{"compound": "substitutional Be on Ge or Si sites at the Ge/Si(110) interface", "system": "1.59×10¹⁴ cm⁻²", "method": "r2SCAN", "ΔE vs. main interface site (Si site, Si interior) [eV]": 1.14, "relative energy when substituting for Si in the 5th Si atomic layer (main interface site = 0) [eV]": 1.12, "energy change on moving the impurity from the main interface site to a substitutional site in the third atomic layer of Si [eV]": 1.02, "relative energy when substituting for Si in the first Si atomic layer (main interface site = 0) [eV]": 0.62, "relative energy when substituting for Ge in the first Ge atomic layer (main interface site = 0) [eV]": 0.26, "solute energy relative to the main interface site (Ge site, second atomic layer on the Ge side) [eV]": 0.00}
{"compound": "Na₅TcO₄F₂", "space_group": "Amm2", "method": "r2SCAN", "energy above the convex hull [meV atom⁻¹]": 63, "E_coh [eV atom⁻¹]": 4.18, "mass per unit volume [g/cm^3]": 3.09}
{"compound": "CaBi₂HfO₆", "space_group": "R3", "system": "conduction-band electrons", "method": "r2SCAN with spin–orbit coupling", "thermopower S with 1e+18 carriers/cm³ at 600 K [uV/K]": -663, "thermopower S with 1e+19 carriers/cm³ at 600 K [uV/K]": -465, "thermopower S with 1e+20 carriers/cm³ at 600 K [uV/K]": -270, "thermopower S with 1e+21 carriers/cm³ at 600 K [uV/K]": -96}
{"compound": "ZnAl₃", "space_group": "Pm3̄m", "method": "r2SCAN", "rigidity modulus [GPa]": 34, "elastic modulus [GPa]": 90}
{"compound": "Zn₂GeS₄", "space_group": "I4̄", "method": "the Wannier-Mott model (on r2SCAN's masses and permittivity)", "remark": "by the Wannier-Mott model", "theoretical electron–hole binding energy counted in the optical gap E_opt [eV]": 0.07}
{"compound": "KNaCu₂Te₂", "space_group": "P3̄m1", "method": "HISS", "theoretical width of the largest electronic gap close to EF [eV]": 2.021, "theoretical ε(lowest unoccupied) − ε(highest occupied) [eV]": 2.021}
{"compound": "lithium tantalate (LiTaO₃)", "space_group": "Pnma", "method": "HSE06", "theoretical smallest direct gap [eV]": 4.79, "theoretical electronic band gap Eg with SOC included [eV]": 4.70, "theoretical smallest same-k valence-to-conduction gap with SOC [eV]": 4.70, "expt.": "LiTaO3 (R3c): smallest direct gap = 4.9 eV (298 K), band gap = 4.6 eV"}
{"compound": "HoCo₃Cu₂", "space_group": "P6/mmm", "system": "(101̄1) face, HoCo₂ termination above Cu", "method": "r2SCAN", "work function [eV]": 3.84}
{"compound": "MgPb₂SnSe₂S₂", "space_group": "P2₁/m", "system": "2/2 superlattice", "method": "PBEsol", "remark": "doubtful: the gap is so narrow that the bands may be inverted", "electron effective mass [mₑ]": 0.23}
{"compound": "Cs₃BrCl₂", "space_group": "Cmcm", "method": "r2SCAN", "mean atomic volume [A^3/atom]": 44.7}
{"compound": "CeAu₂Ge₂", "space_group": "C2/m", "method": "r2SCAN", "average volume of cerium atoms by Bader partitioning [Å3]": 21.7, "average volume of gold atoms by Bader partitioning [Å3]": 22.5, "average volume of germanium atoms by Bader partitioning [Å3]": 18.3}
{"compound": "AgTi₄", "space_group": "R3̄m", "method": "EAM (force field)", "elastic stiffness constant C44 [GPa]": 26.40, "Poisson's ratio (Hill)": 0.352, "polycrystalline longitudinal sound velocity [km s⁻¹]": 5.017, "polycrystalline transverse sound velocity [km s⁻¹]": 2.396, "Debye temperature from elastic wave velocities [K]": 306.9}
{"compound": "Pb₃Se₂I₂", "space_group": "C2/m", "method": "r2SCAN+rVV10 shifted to the HSE06 gap", "n(0)": 3.05, "clamped-ion dielectric permittivity ε(∞)": 9.28, "refractive index at 589 nm": 3.66, "Δn (long-wavelength limit)": 0.246, "refractive-index anisotropy at 589 nm": 0.595, "threshold energy for direct absorption of 1 per micrometer [eV]": 1.86}
{"compound": "Be₃Hg₂Se₃Te₂", "space_group": "Cm", "method": "HISS+SOC", "mean atomic volume [A^3/atom]": 23.1}
{"compound": "CdZn3Se4", "space_group": "P-43m", "system": "Se vacancy", "method": "r2SCAN with HSE06 band edges", "zero-phonon transition energy for electron capture by the q = +1 defect [eV]": 1.22, "dFC (electron capture, initial charge state +1) [eV]": 1.11, "⟨ħω⟩ (e⁻ capture, initial q = +1) [meV]": 11, "lower bound on the electron–phonon coupling strength (Huang–Rhys S) for electron capture at defect charge +1": 103.5, "classical barrier for electron capture by multiphonon emission at a center of charge +1 [eV]": 0.00}
{"compound": "Cs3UCl8", "space_group": "P63mc", "method": "r2SCAN+U", "net spin moment [μB per atom]": 0.08}
{"compound": "cubic perovskite BaFeO₃", "method": "rVV10+U", "mean atomic volume [A^3/atom]": 13.0, "expt.": "BaFeO3 (R3m): volume = 13.08 Å³/atom (293 K, diffraction)"}
{"compound": "Cs₃MgMn₂Cl₉", "space_group": "R3m", "method": "r2SCAN+U+rVV10", "average Bader charge of Cs [e]": 0.88, "average Bader charge of Mg [e]": 1.74, "average Bader charge of Mn [e]": 1.44, "average Bader charge of Cl [e]": -0.81}
{"compound": "LiFe₂I₂Br₆", "space_group": "P1̄", "method": "r2SCAN+U+rVV10", "net spin moment [μB per atom]": 0.00}
{"compound": "calcium stannate (CaSnO₃)", "space_group": "R3̄", "system": "conduction-band electrons", "method": "HSE06 with spin–orbit coupling", "thermopower S with 1e+18 carriers/cm³ at 900 K [uV/K]": -515, "thermopower S with 1e+19 carriers/cm³ at 900 K [uV/K]": -319, "thermopower S with 1e+20 carriers/cm³ at 900 K [uV/K]": -141}
{"compound": "Ba₂AuIn₂", "space_group": "C2/m", "method": "r2SCAN", "interband contribution to ε2 at 3 eV": 10, "interband contribution to ε2 at 5 eV": 4.3}
{"compound": "Ba₄AgZn₃", "space_group": "Pmm2", "system": "(010) face, Ba₂Zn₂ termination above Ba₂AgZn", "method": "r2SCAN", "work function [eV]": 2.32}
{"compound": "2H delafossite silver aluminate", "system": "[112̄0], [0001] shear strain component = +3.38%", "method": "HSE06", "theoretical Eg [eV]": 2.88, "expt.": "unstrained AgAlO2 (Pna21): band gap = 2.8 eV (powder)"}
{"compound": "wurtzite aluminum arsenide", "space_group": "P6₃mc", "system": "-2% strain applied along the [0001] axis", "method": "PBEsol", "remark": "without LO-TO splitting", "top zone-centre optical mode [1/cm]": 365, "expt.": "unstrained AlAs (zinc blende, F-43m): highest zone-centre phonon = 363 cm⁻¹ (Raman)"}